Calculated properties

| formula | symmetry | system | measured | method | remark | result |
|---|---|---|---|---|---|---|
| BiTiSbO6 | P312, No. 149 | - | - | r2SCAN | - | r2SCAN gap without the coupling 2.21 eV |
| Sc2RuAl4Ge2 | I4/mmm | - | - | r2SCAN | - | resistivity times mean free path along worst axis 22.9 ×10⁻¹⁶ Ω m² |
| Y2Pd3ZnSi4 | P-4m2, No. 115 | biaxially strained by -1% in the (001) plane | - | PBEsol | - | volume 16.7 Å³/atom |
| glassy 53.8Al2O3-46.2SiO2 (mol%) | - | - | - | r2SCAN+rVV10 | a learned potential made the glass | harmonic heat capacity (100 K) 0.236 J/(g K); harmonic heat capacity (150 K) 0.404 J/(g K); harmonic heat capacity (200 K) 0.551 J/(g K); harmonic heat capacity (250 K) 0.672 J/(g K); harmonic heat capacity (300 K) 0.771 J/(g K); harmonic heat capacity (400 K) 0.912 J/(g K) |
| Y3CoIn | P-1, No. 2 | - | - | r2SCAN | - | volume 26.1 Å³/atom |
| Cs2PbSbF | R3m, No. 160 | - | - | r2SCAN+rVV10 | - | net magnetic moment 0.00 μB/atom |
| CoPS3 | C2/m, No. 12 | - | ordered moment 3.5 μB (monoclinic layered, single crystal, for Co, 10 K, single-crystal neutron diffraction) | PBE0 | - | spin moment of Co 2.61 μB |
| Nb3AuGa2 | Cmmm | - | - | r2SCAN | - | colour CIELAB (L*) 76; colour CIELAB (a*) 3; colour CIELAB (b*) 1; colour CIELAB (C*) 3 |
| tetragonal Ta2Si(211) on a cubic InSb(110) substrate | - | - | - | r2SCAN+rVV10 with HSE06 band edges | this method failed a lab check: a barrier's change between two metals on one substrate | electron barrier -0.27 eV; hole barrier 0.36 eV |
| LaMoGa | Pmmn, No. 59 | - | - | r2SCAN | the magnetic order is undecided | net magnetic moment 0.03 μB/atom |
| MgScAlTe4 | I-4, No. 82 | uniaxial strain ∥ [110]: +0.5% | - | r2SCAN | doubtful | hole mass (harmonic mean over directions) 0.985 m_e |
| BaTlBi | F-43m | - | - | r2SCAN+rVV10 | - | density 7.27 g/cm³; energy above competing phases 345 meV/atom; cohesive energy 2.79 eV/atom |
| Zr3PdAl3Ge2 | P-62m | - | - | r2SCAN | - | net magnetic moment 0.07 μB/atom |
| MgTaIrZn | F-43m, No. 216 | - | - | PBEsol | - | longitudinal speed of sound in a polycrystal 4.572 km/s; transverse speed of sound in a polycrystal 2.239 km/s; elastic Debye temperature 301.3 K |
| LaAu2Sn2 | I4/mmm | - | - | HSE06 | without LO-TO splitting | highest zone-center phonon frequency 197 cm-1 |
| Ag2CuRhCl6 | P1, No. 1 | - | - | r2SCAN+rVV10 | - | energy above hull 10 meV/atom; cohesive energy 3.18 eV/atom; density 4.73 g/cm³ |
| Ca2IrBiN | P4/mmm, No. 123 | - | - | r2SCAN | - | states at the Fermi level 0.46 per eV per atom |
| SnNb2O6 | C2/c | Cl on O's site, site 8f at 0.07 0.08 0.59 | - | r2SCAN with HSE06 band edges | further charges may be stable | zero phonon line (hole capture at charge 0) 2.09 eV; relaxation energy (hole capture at charge 0) 0.54 eV; mean phonon energy (hole capture at charge 0) 75 meV; lower bound on the Huang Rhys factor (hole capture at charge 0) 7.2; classical barrier to nonradiative capture (hole capture at charge 0) 1.11 eV; emission peak if radiative (hole capture at charge 0) 1.55 eV |
| Sr2LaBiO6 | P21/c | electrons | - | HSE06+SOC | - | highest power factor over relaxation time (300 K) 7.1 ×10¹⁰ W/(m K² s); highest power factor over relaxation time (600 K) 22 ×10¹⁰ W/(m K² s); highest power factor over relaxation time (900 K) 38 ×10¹⁰ W/(m K² s) |
| KIrTe2 | R-3m, No. 166 | - | - | HSE06 | - | elastic constant C33 53.35 GPa; elastic constant C44 19.71 GPa; Poisson's ratio (Hill average) 0.264; longitudinal speed of sound in a polycrystal 3.442 km/s; transverse speed of sound in a polycrystal 1.949 km/s; elastic Debye temperature 212.3 K |
| bcc W(100) on a cubic CaS(100) substrate | - | - | - | r2SCAN+rVV10 | - | shortest distance across 2.55 Å; interface dipole 2.19 eV |
| ZrTi2Pd4Sb4 | I-42m, No. 121 | - | - | PET-MAD-S 1.6 (machine-learned potential) | - | volume 21.9 Å³/atom |
| CsNaMoBr6 | P312 | - | - | r2SCAN+U+rVV10 | - | electron density of states mass 1.5 m_e; effective density of conduction states at 300 K 4.5e+19 per cm³; distance to the next conduction band of its spin 2.29 eV; distance to the conduction bottom of the other spin 1.44 eV; hole mass 4.6 m_e; hole density of states mass 4.6 m_e |
| CS14 | R-3m, No. 166 | external pressure of 1 GPa | CS14 (R-3m) at ambient pressure: volume 25.30 Å³/atom (diffraction) | rev-vdW-DF2 | - | volume 23.3 Å³/atom |
| Ta2NiGe | P-1, No. 2 | - | - | r2SCAN | - | interband ε2 (3 eV) 17; interband ε2 (5 eV) 12 |
| CeHg2Bi | P4/mmm, No. 123 | - | - | r2SCAN | - | formation energy -0.54 eV/atom |
| TlVCl4 | I4_1/amd, No. 141 | - | - | r2SCAN+U+rVV10 | - | volume 32.8 Å³/atom |
| Ti4VIr5 | Pmmm | - | - | r2SCAN | - | mean Bader basin volume (Ti) 8.9 Å³; mean Bader basin volume (V) 9.1 Å³; mean Bader basin volume (Ir) 20.3 Å³ |
| Zr2AuNiCu2In2 | P-4m2, No. 115 | - | - | LDA | - | density of states within about 0.2 eV of the Fermi level 0.239 states/eV per atom |
| Zr2CuAsP | P3m1, No. 156 | external pressure of 10 GPa | - | r2SCAN | - | density of states within about 0.2 eV of the Fermi level 0.488 states/eV per atom |
| Sc4GeTe2Se | P2/m, No. 10 | - | - | r2SCAN | - | unscreened plasma energy of free electrons 3.31 eV; least unscreened plasma energy over polarisations 2.49 eV; lowest plasmon 17.05 eV; sunlight absorbed by an opaque piece 60 %; daylight through a 10 nm film 42 %; width of hyperbolic range 0.22 eV |
| GdSb3O9 | P2_1/m, No. 11 | - | - | r2SCAN | - | mean electron effective mass 0.42 m_e |